Simulation summary

According to r2SCAN, Bi$_2$IrZr$_4$ (space group I4/mcm) has a shear elastic modulus of 51.1 GPa, an elastic modulus of 129 GPa, a Poisson coefficient of 0.26, a D$_{calc}$ of 9.61 g/cc, a hydrostatic bulk modulus of 88.0 GPa and a universal anisotropy of 0.22.

According to r2SCAN, Zn$_5$Mg$_7$Ba (space group Imm2) has a shear elastic modulus of 32.9 GPa, an elastic modulus of 79.9 GPa, a Poisson coefficient of 0.21, a D$_{calc}$ of 3.95 g/cc, a hydrostatic bulk modulus of 46.6 GPa and a universal anisotropy of 0.21.

According to r2SCAN, TiVRh6 (space group P4/mmm) has a shear elastic modulus of 157 GPa, an elastic modulus of 394 GPa, a Poisson coefficient of 0.25, a D$_{calc}$ of 10.9 g/cc, a hydrostatic bulk modulus of 266 GPa and a universal anisotropy of 0.39.

According to r2SCAN, Y$_{11}$Gd$_5$O$_{24}$ (space group P1) has a shear elastic modulus of 63.5 GPa, an elastic modulus of 166 GPa, a Poisson coefficient of 0.31, a D$_{calc}$ of 5.87 g/cc, a hydrostatic bulk modulus of 146 GPa and a universal anisotropy of 0.11.

At the r2SCAN+U level, PdCoTeO$_6$ (space group P$\bar{3}$1c) shows a shear elastic modulus of 70.6 GPa, an elastic modulus of 183 GPa, a Poisson coefficient of 0.29, a D$_{calc}$ of 6.45 g/cc, a hydrostatic bulk modulus of 137 GPa and a universal anisotropy of 0.75.

At the r2SCAN level, NiFe$_3$P$_4$ (space group Pm) shows a shear elastic modulus of 124 GPa, an elastic modulus of 296 GPa, a Poisson coefficient of 0.20, a D$_{calc}$ of 6.29 g/cc, a hydrostatic bulk modulus of 162 GPa and a universal anisotropy of 0.10.

At the r2SCAN level, SnNb$_2$Ti$_3$ (space group Cmmm) shows a shear elastic modulus of 56.2 GPa, an elastic modulus of 148 GPa, a Poisson coefficient of 0.32, a D$_{calc}$ of 6.96 g/cc, a hydrostatic bulk modulus of 135 GPa and a universal anisotropy of 0.47.

At the r2SCAN level, nickelphosphide (Ni$_3$P) shows a shear elastic modulus of 63.1 GPa, an elastic modulus of 173 GPa, a Poisson coefficient of 0.37, a D$_{calc}$ of 8.08 g/cc, a hydrostatic bulk modulus of 221 GPa and a universal anisotropy of 0.20. In the lab, it shows a density of 7.7 g/cm³ (Fe3P type, 298 K) and a bulk modulus of 195 GPa (295 K, synchrotron XRD in a diamond anvil cell with neon).